Experiment gives TiAl2 (I41/amd, 24 atoms per cell) a cell volume V of 382.4 Å³.
Experiment gives KPH3O4 (P21/c, 72 atoms per cell, 100 K, diffraction) a cell volume V of 843.2 Å³.
Experiment gives CaTiO3 (tetragonal I4/mcm, I4/mcm, 20 atoms per cell, high-temperature phase, above 1498 K transition) a cell volume V of 235.3 Å³.
Experiments find that TiCo2 (C15, Fd-3m, Z = 8) has a cell volume V of 304.8 Å³.